When orthorhombic Ce2ZrSe5 in #62 is calculated with r2SCAN meta-GGA, the formation energy from the elements is -2.01 eV atom⁻¹.
When rhombohedral Cs2Sn(IO3)6 in #148 is calculated with r2SCAN meta-GGA, the optical dielectric constant is 3.62, the ionic part of the relative permittivity is 6.35, the optical refractive index is 1.90, the birefringence magnitude is 0.025, the electronic zero-frequency reflectivity R(0) is 0.097 and the electronic dipole polarizability is 52.5 Å³ per formula unit.
We ran r2SCAN meta-GGA on rhombohedral Ba3Bi(BO3)3 in #148 (for T = 300 K) and found that its lattice thermal conductivity κL is 0.98 W/(m K), its isotopically pure lattice thermal conductivity is 0.99 W/(m K), its lattice thermal conductivity at a grain size of 100 nm is 0.91 W/(m K), its phonon thermal diffusivity is 0.49 mm²/s, its CV is 2.01 MJ/(m³ K) and its Cv-weighted anharmonic phonon linewidth as % of frequency is 7.2.
When monoclinic VB2O4 in #15 is calculated with r2SCAN+U, the V/N is 8.0 Å³ per atom.
Measurements on Nd2Mo2O7 (pyrochlore) find an ordered moment of 1.3 μB (for Mo, low temperature). When Nd2Mo2O7 in I41/a is calculated with HSE06 hybrid DFT (remark: 4f moments left out), the highest Mo on-site moment magnitude within atom-centered spheres is 1.15 μ_B.
We ran r2SCAN meta-GGA on Cs3ScF6 in P21/c and found that its energy offset between the first and second valence bands is 0.00 eV.
We ran r2SCAN meta-GGA on Ag8Zn4Bi in I4/mmm and found that its DOS at EF with SOC is 0.31 per eV per atom.
When a freestanding sheet of rhombohedral MnNiSTe in #160 (3-layer-thick film) is calculated with rVV10, the cleavage energy Ecl is 0.50 J/m2.
We ran r2SCAN meta-GGA on Nb5Cr4Fe in P4/mmm and found that its ρλ product along the least favorable axis is 15.2 ×10⁻¹⁶ Ω m² and its spin polarization of the current is -12 %.
When Ga3NAs2 in I-4m2 is calculated with DFT (PBEsol), the V/N is 18.3 Å³ per atom.
When scheelite-type sodium technetate(VII) is calculated with r2SCAN meta-GGA, the magnetic moment is 0.00 μ_B/atom.
When hexagonal BaRh3Pb2 in #191 is calculated with HSE06 hybrid DFT, the density of states within about 0.4 eV of the Fermi energy is 0.324 states/eV per atom.
When a freestanding sheet of rhombohedral boron monoselenide (BSe) in #166 (2-layer-thick film) is calculated with HSE06+D3(BJ), the computed min. direct gap is 3.972 eV.
We ran r2SCAN+rVV10 on C5H7BClNO2 in Pc and found that its O 2p orbital occupancy per atom is 4.9, its occupied O 2p band centre relative to the VBM is -3.38 eV, its N 2p orbital occupancy per atom is 3.5, its occupied N 2p band centre relative to the VBM is -6.30 eV, its Cl 3p orbital occupancy per atom is 5.6 and its occupied Cl 3p band centre relative to the VBM is -0.21 eV.
Experiment gives AgGaO2 (R-3m) a band gap of 2.5 eV (3-layer polytype, powder, diffuse reflectance). When alpha-AgGaO2 in R-3m is calculated with r2SCAN + SOC, the r²SCAN energy gap with spin-orbit interaction is 1.09 eV.
When monoclinic ReMoPSb3 in #8 is calculated with HSE06 hybrid DFT, the density of states within about 0.2 eV of the Fermi energy is 0.367 states/eV per atom.